Simulation summary

## InGaAl3Sb5 (R3m), +3% biaxial strain in the (0001) plane, other dimensions held
HSE06 results
mean distance to the nearest neighbour: 2.712 Å
shortest distance from In to its first shell of neighbours: 2.815 Å
longest distance from In to its first shell of neighbours: 2.856 Å

## CaF2-type cobalt disilicide, +2.25% shear strain between [110] and [001]
HSE03 results
calculated band gap: 0.00 eV

## magnesium titanium trioxide (MgTiO3) (C2/m)
r2SCAN results
remark: without LO-TO splitting
highest zone-center phonon: 852 cm⁻¹
expt.: MgTiO3 (R-3): highest zone-centre phonon = 714 cm⁻¹ (powder, 293 K, Raman spectroscopy)

## disodium telluride (Na2Te) (Fm-3m)
Boltzmann equation in r2SCAN results
ratio of the best direction's lattice thermal conductivity to the worst's at 300 K by the Boltzmann equation in r2SCAN: 1.00
lattice thermal conductivity in its worst direction at 300 K by the Boltzmann equation in r2SCAN: 3.87 W/(m K)
mean width of the phonons, as a share of their frequency, in r2SCAN at 300 K: 2.2 %
mean lattice thermal conductivity at 300 K by the Boltzmann equation in r2SCAN: 3.87 W/(m K)

## InGaN2 (I-42d)
HSE06 results
calculated least direct gap: 1.50 eV
calculated band gap with spin-orbit coupling: 1.50 eV
expt.: In0.5Ga0.5N (alloy, wurtzite, P63mc): band gap = 1.75 eV (film, 295 K, optical absorption)

## Cu2(PO4)F (C2/c)
r2SCAN results
bulk modulus: 132 GPa

## CuAlBr3Cl (P1)
r2SCAN+rVV10 results
distance to the next valence band: 0.01 eV

## Cd6InSb (I4/mmm), on the lattice of Au6InSb
HSE06 results
calculated band gap: 0.00 eV

## caesium (Cs) (Im-3m)
vdW-DF2 results
magnetic moment: 0.00 μB per atom

## C44H28LiN4 (P-1)
r2SCAN+rVV10 results
electron density of states mass: 6.7 m_e
effective density of conduction states at 300 K: 4.3e+20 per cm³
distance to the next conduction band of its spin: 1.47 eV
hole mass: 18 m_e
hole density of states mass: 8.0 m_e

## CoIr2Zn (R3m)
r2SCAN results
bulk modulus: 254 GPa

## aurivilliusite (Hg2OI)
r2SCAN+rVV10 results
electron density of states mass: 0.72 m_e
effective density of conduction states at 300 K: 1.5e+19 per cm³
distance to the next conduction band: 0.83 eV
hole mass: 0.99 m_e
hole density of states mass: 2.4 m_e
effective density of valence states at 300 K: 9.6e+19 per cm³

## Pb2B2O5 (P1), positive charge carriers (holes)
r2SCAN + spin-orbit coupling results
remark: The holes are so heavy that they may hop rather than move in bands, which the calculation assumes
Seebeck coefficient at 300 K (doping 1e+18 per cm³): 680 μV/K
Seebeck coefficient at 300 K (doping 1e+19 per cm³): 482 μV/K
Seebeck coefficient at 300 K (doping 1e+20 per cm³): 286 μV/K
Seebeck coefficient at 300 K (doping 1e+21 per cm³): 99 μV/K

## Cs4TeSe (P4/mmm)
PBEsol results
lowest optical phonon at the zone centre (negative if imaginary): 37.18 cm⁻¹
mean electronic relative permittivity: 3.676
long-wavelength refractive index (mean over directions): 1.917

## Mn3IrSi (P2_13)
r2SCAN results
magnetisation: 0.57 T
spin polarisation at Fermi level: -28 %

## Y6SeO12 (R-3), C_O, site 18f at 0.03 0.23 0.4
r2SCAN with HSE06 band edges results
remark: further charges may be stable
transition level above valence band (+4/+2): 1.78 eV
transition level below conduction band (+4/+2): 2.13 eV
transition level above valence band (+2/0): 2.12 eV
transition level below conduction band (+2/0): 1.79 eV